DFT results

Formula & Space group & System & Functional & Electronic heat capacity coefficient γ [mJ/(mol K²)] & experiment \\
\hline
HfZrCoAs & P21/m & - & PBEsol+DMFT & 7.220 & - \\
LiRuO3 & R-3c & (11-20) surface, 7.6 Å film & PBEsol+DMFT & 10.520 & - \\
monoclinic V$_5$Se$_2$S$_2$ & C2/m, no. 12 & - & PBEsol+DMFT & 21.897 & - \\
tetragonal Ti$_2$Ag & I4/mmm, no. 139 & - & PBEsol+DMFT & 5.115 & - \\
tetragonal AlCoB & P4/nmm, no. 129 & - & PBEsol+DMFT & 3.234 & - \\
tetragonal RhCo$_2$Ni$_2$Al$_5$ & P4/mmm, no. 123 & - & PBEsol+DMFT & 13.81 & - \\
PdSe & P42/mmc & - & PBEsol+DMFT & 0.920 & - \\
VTaFe4 & F-43m & - & PBEsol+DMFT & 55.056 & - \\
trigonal HfZrRuN$_3$ & P3m1, no. 156 & - & PBEsol+DMFT & 4.950 & - \\
Hf4CrFe3 & P4/mmm & - & PBEsol+DMFT & 27.232 & - \\
RhCuAl4 & R-3m & - & PBEsol+DMFT & 5.166 & - \\
orthorhombic nickel diselenide (NiSe2) & - & - & PBEsol+DMFT & 5.202 & NiSe2 (Pa-3): Sommerfeld coefficient 8.49 mJ/(mol K²) (by heat capacity) \\
tetragonal Nb$_2$Te & P4/nmm, no. 129 & ultrathin sheet, layer count 1 & PBEsol+DMFT & 9.822 & - \\
tetragonal Ti$_4$NbGa$_3$ & I4/mmm, no. 139 & - & PBEsol+DMFT & 9.704 & - \\
trigonal NbBrCl & P3m1, no. 156 & - & PBEsol+DMFT & 3.915 & - \\
hexagonal titanium monoselenide (TiSe) & P6$_3$/mmc, no. 194 & - & PBEsol+DMFT & 3.744 & - \\
orthorhombic V$_2$NiAl$_2$B$_2$ & Cmmm, no. 65 & -1% isotropic strain within the (001) plane & PBEsol+DMFT & 12.208 & - \\
tetragonal YNi$_2$P$_2$ & P4/nmm, no. 129 & - & PBEsol+DMFT & 4.565 & - \\
MoZr2Se3Te3 & P3m1 & - & PBEsol+DMFT & 6.651 & - \\
cubic TiFeNiAl & F-43m, no. 216 & - & PBEsol+DMFT & 14.024 & - \\
tetragonal CaLaFe$_4$Si$_4$ & P4/mmm, no. 123 & lattice parameters set to CaLaFe$_4$Ge$_4$ values & PBEsol+DMFT & 34.88 & - \\
tetragonal SrIrCoSi$_2$ & I-4m2, no. 119 & - & PBEsol+DMFT & 4.590 & - \\
tetragonal La$_2$Ru$_2$GaSi & P4mm, no. 99 & - & PBEsol+DMFT & 13.158 & - \\
tetragonal Ta$_4$VC$_4$ & I4/m, no. 87 & - & PBEsol+DMFT & 10.953 & - \\